Measured properties

formula, source, unit cell volume [Å³]
"H10C6O3 (P-1, Z = 2, 153 K, diffraction)", measured, 328.4
"GdTiGe (I4/mmm, Z = 4, powder X-ray diffraction)", measured, 251.7
"ZrO2 (cubic fluorite, Fm-3m, Z = 4)", measured, 135.8
"H13C6NO3 (P-1, Z = 2, 173 K, diffraction)", measured, 391.5